Simulation summary

Compound; Space group; Case; Method; Remark; Result; experimental value
MgSO4; No. 141; -; r²SCAN; -; "E_hull 73 meV atom⁻¹; cohesive energy 4.72 eV per atom; density ρ 3.27 g cm⁻³"; "MgSO4 (orthorhombic): density = 2.908 g/cm³ (calculated from X-ray cell); MgSO4 (phase not stated): cohesive energy = 2708.1 kJ/mol (298.15 K, atomisation enthalpy at 298 K)"
ZrSn2; Fddd; dilute Si solute; r²SCAN; "it replaces Sn; with a chemical potential of -0.11 eV for the replaced atom"; heat of solution with respect to the pure elemental solute 0.19 eV; -
La2MgZnTe5 (lanthanum magnesium zinc telluride); No. 36; Al incorporated on the Mg sublattice (Al_Mg); r2SCAN+rVV10 with HSE06 band edges; further charges may be stable; "(+/0) CTL above the VBM 1.27 eV; (+/0) CTL below the CBM 0.10 eV"; -
Sr2AgAuO4 (strontium silver gold oxide); No. 12; -; MS-PBEl; -; electron effective mass m* 1.24 m₀; -
BiAsN; No. 12; -; r2SCAN+rVV10 shifted to the HSE06 gap; "The value of refractive_index_at_long_wavelengths lies beyond what a crystal can have, so it's doubtful; The value of electronic_permittivity lies beyond what a crystal can have, so it's doubtful"; "refractive index along the a axis at 589 nm 0.57; refractive index for 589 nm light polarised parallel to the b-axis 0.59; refractive index at 589 nm normal to the ab plane 1.96"; -
Ba-Ca-Al compound BaCa3Al8; No. 160; -; r²SCAN; -; "NN Al–Al separation 2.81 Å; nearest-neighbour Ca–Al distance 3.29 Å; nearest-neighbour Ba–Al distance 3.37 Å"; -
NaTiO(AsO4); No. 14; -; r²SCAN; -; "α_e 3.34; electron polaron binding energy 271 meV; mean longitudinal optical phonon energy 78 meV"; -
C6H13ClN2; No. 36; P = 2 GPa; HSE06+D3(BJ); -; volume 7 Å^3/atom; C6H13ClN2 (Cmc21) at ambient pressure: volume = 8.37 Å³/atom (120 K, diffraction)